Experiment gives Bi2Ga4O9 (Pbam) a band gap of 2.75 eV (powder). HSE06 predicts that Bi2Ga4O9 [Pbam] has a calculated smallest valence-to-conduction band separation at the same k-point of 4.39 eV, a calculated Eg (with SOC) of 4.17 eV, a crystal density of 7.10 g cm⁻³ and a formation energy with respect to competing phases of -22 meV/atom.

r²SCAN predicts that Ni9Zr2Ca [R-3m] has a μ_0M_s of 0.11 T and a P(EF) of -49 %.

r²SCAN gives Fe3Ta2Si [P6_3/mmc] a CIE 1976 lightness of 79, a redness (a*) of 2, a colour coordinate b* of -2 and a CIE 1976 a,b chroma of 3.

r2SCAN+rVV10 with HSE06 band edges predicts that antisite Se on the Sb sublattice in Sb8Se3S9 [P-1] (site 2i at 0.36 0.17 0.47) has a (+/−) charge transition level above the VBM of 0.54 eV and a (+/−) charge transition level below the CBM of 1.14 eV.

r²SCAN gives Sc8AsP3Se4 [R-3m] a Fermi-level DOS projected onto Sc 3d orbitals (per eV per Sc atom) of 0.70, a Fermi-level DOS projected onto As 4s orbitals (per eV per As atom) of 0.003, a Fermi-level DOS projected onto As 4p orbitals (per eV per As atom) of 0.067, a Fermi-level DOS projected onto P 3p orbitals (per eV per P atom) of 0.055 and a Fermi-level DOS projected onto Se 4p orbitals (per eV per Se atom) of 0.073.

HSE06+D3 predicts that IrSeF [R3m] has an a of 3.457 Å, a c-axis lattice parameter of 15.09 Å, a crystal density of 9.257 g cm⁻³, a mean nearest-neighbor separation of 2.316 Å and an average nearest-neighbor distance around Se (CN = 3) of 2.357 Å.

r2SCAN+rVV10 predicts that the (001) surface of In2BeBa2Se6 [Cc] has an E_surf of 0.4 J/m2.

r²SCAN predicts that Ni3Cu [Pm-3m] has an interband contribution to ε2 at 0.5 eV of 65, an interband contribution to ε2 at 0.75 eV of 56, an interband contribution to ε2 at 1 eV of 35, an interband contribution to ε2 at 1.25 eV of 26, an interband contribution to ε2 at 1.5 eV of 21 and an interband contribution to ε2 at 2 eV of 15.

r2SCAN+U predicts that Tl2NpF6 [Cmcm] has a distance between the nearest neptunium and fluorine atoms of 2.22 Å and a distance between the nearest thallium and fluorine atoms of 2.85 Å.

r²SCAN predicts that CaRbCsCl4 [I4mm] (+1.2% biaxial strain in the (001) plane) has a lowest zone-center optical phonon frequency (negative if imaginary) of 17.12 cm^-1, an average electronic part of the relative permittivity of 2.391, a n_avg (long-wavelength limit, mean over directions) of 1.546 and a refractive index difference ne − no of 0.003.

r²SCAN gives Re2Al [I4/mmm] an Al quadrupolar coupling magnitude of 0.923 MHz and an Al NQR frequency ν_NQR (highest line) of 0.277 MHz.

r2SCAN+rVV10 gives Rb2SbBr6 [Fm-3m] an avg. Im ε_inter for λ from 800 to 2500 nm of 0.01.

When In0.8Ga0.2As (alloy, zinc blende, F-43m) is measured, the band gap is 0.52 eV (film, 300 K, photoluminescence). revPBE0 gives GaIn4As5 [Imm2] a calculated bandgap energy of 1.0 eV.

r²SCAN predicts that SnGa3In2 [C2/c] has a volume-specific absorption cross-section σ_abs/V of a small sphere in H₂O (400–700 nm) of 3.9 μm²/μm³ and a volume-specific absorption cross-section σ_abs/V of a small sphere in H₂O (700–1350 nm) of 1.1 μm²/μm³.

r²SCAN gives YGaIrO6 [P-31c] an Y-site Vzz of -3.06 ×10²¹ V/m², an Y quadrupolar asymmetry parameter ηQ of 0.13, a Ga-site Vzz of 1.55 ×10²¹ V/m², a Ga quadrupolar asymmetry parameter ηQ of 0.07, a Ga quadrupolar coupling magnitude of 6.40 MHz and a Ga NQR frequency ν_NQR (highest line) of 3.20 MHz.

r²SCAN predicts that PtFe5Ti6 [Cmmm] has a DOS(EF) of 0.63 per eV per atom.

r2SCAN+rVV10 predicts that Sr6N2Po3 [I4/mmm] has a N-site Vzz of -0.22 ×10²¹ V/m², a N quadrupolar asymmetry parameter ηQ of 0.00, a N quadrupolar coupling magnitude of 0.110 MHz and a N NQR frequency ν_NQR (highest line) of 0.082 MHz.

r2SCAN shifted to the HSE06 gap predicts that TlAg2C2O6 [P-1] has a calculated excess of the optical onset over the energy gap of 0.06 eV, a threshold energy for direct absorption of 10 per micrometer of 0.96 eV, a coefficient of direct absorption for 589 nm light of 10 per μm and an ideal PCE at 0.5 μm absorber thickness (direct transitions only) of 28.4 %.

r²SCAN gives Sn2PtLa [Immm] an interband contribution to ε2 at 3 eV of 16 and an interband contribution to ε2 at 5 eV of 9.0.

r2SCAN+rVV10 gives C34H28S2 [P-1] a S-site Vzz of 16.8 ×10²¹ V/m², a S quadrupolar asymmetry parameter ηQ of 0.65, a S quadrupolar coupling magnitude of 28.3 MHz and a S NQR frequency ν_NQR (highest line) of 15.1 MHz.

r²SCAN predicts that Al3Ta2Zr4C3 [C2/c] has a DOS(EF) of 0.30 per eV per atom.

r²SCAN gives Pd2YSrP2 [P-3m1] an elastic stiffness constant C11 of 191 GPa, an elastic stiffness constant C12 of 105 GPa, an elastic stiffness constant C13 of 47.1 GPa, an elastic stiffness constant C33 of 135 GPa, an elastic stiffness constant C44 of 39.0 GPa and an elastic stiffness constant C14 of 1.0 GPa.

r²SCAN predicts that BiPt3O8 [P63mc] has an elastic shear modulus of 40.4 GPa, a Young's modulus of 107 GPa, a Poisson's ratio of 0.32, a crystal density of 9.43 g cm⁻³, a hydrostatic bulk modulus of 79.7 GPa and a universal anisotropy index A^U of 1.4.

BEEF-vdW predicts that sodium zinc antimonide (NaZnSb) [F-43m] has a lowest zone-center optical phonon frequency (negative if imaginary) of 106.2 cm^-1.

DD-RSH-CAM gives C on O's site in Pb2O3 [P21/c] (site 4e at 0.06 0.07 0.36) a (4+/3+) charge transition level above the VBM of 0.71 eV, a (4+/3+) charge transition level below the CBM of 1.70 eV, a (3+/2+) charge transition level above the VBM of 0.80 eV and a (3+/2+) charge transition level below the CBM of 1.61 eV.

LDA gives PtCs8 [I4/m] (compare: mixture) a calculated LDA band gap of 0.00 eV.

r²SCAN gives InPb4Sb3O13 [R3m] a mean atomic volume of 14 Å3/atom.

r²SCAN gives IrCoGe [Pnma] a Ge quadrupolar coupling magnitude of 36.8 MHz and a Ge NQR frequency ν_NQR (highest line) of 6.14 MHz.

r²SCAN gives UPSe [P4/nmm] an electronic density of states N(EF) with SO coupling of 0.60 per eV per atom.

r2SCAN+U gives potassium jarosite (KFe3S2O14H6) a dν/dP of the highest-wavenumber mode of -15.1 cm-1/GPa, a Gruneisen parameter of the highest phonon mode of -0.20, a minimum of −∂ln ωi/∂ln V over modes with ωi ≥ 50 cm-1 of -1.3 and a volumetric elastic modulus of 49 GPa.

r2SCAN+rVV10 gives VNbCu6Te8 [P-42m] an elastic shear modulus of 23.7 GPa, a Young's modulus of 58.8 GPa, a Poisson's ratio of 0.24, a crystal density of 6.33 g cm⁻³, a hydrostatic bulk modulus of 37.7 GPa and a universal anisotropy index A^U of 0.00.

PET-MAD-S 1.6 (machine-learned potential) predicts that AlAuTi [I4mm] has a Voigt–Reuss–Hill shear modulus of 51.22 GPa, a Young's modulus (Voigt–Reuss–Hill average) of 134.7 GPa, an elastic constant C11 of 182.0 GPa, an elastic constant C12 of 81.05 GPa, an elastic constant C13 of 104.3 GPa and an elastic constant C33 of 149.4 GPa.